Experimental results

- Na2Li2B2O5 (Cmcm, Z = 4, 296 K, diffraction): volume of the unit cell (lab-measured) 443.3 Å³, or 10.07 Å³ per atom
- HoCu2Si2 (I4/mmm, 10 atoms per cell, 293 K, neutron powder diffraction): volume of the unit cell (lab-measured) 155.7 Å³, or 15.57 Å³ per atom
- PrRhIn5 (P4/mmm, 7 atoms per cell, single crystal, single-crystal X-ray diffraction): volume of the unit cell (lab-measured) 162.1 Å³, or 23.15 Å³ per atom
- BiVO4 (zircon, I41/amd, Z = 4): volume of the unit cell (lab-measured) 344.1 Å³, or 14.34 Å³ per atom